DFT results

Calculations on Rb$_{2}$SrGeO$_{4}$ in P2$_{1}$/m with HSE06 yield a calculated band gap of 4.80 eV. With HSE06@PBE, we obtain for SnSiO$_{4}$ in I$\bar{4}$ ([001] axis strained uniaxially by -2.4%) a calculated band gap of 5.13 eV. With r²SCAN, we obtain for FeAs$_{2}$ in Pnnm ([100] axis strained uniaxially by +3%) a calculated band gap of 0.43 eV. When unstrained FeAs2 (marcasite, Pnnm) is measured, the band gap is 0.2 eV (single crystal, electrical resistivity). With HSE06, we obtain for syngenite (K$_{2}$Ca(SO$_{4}$)$_{2}$·H$_{2}$O) a calculated band gap of 7.45 eV.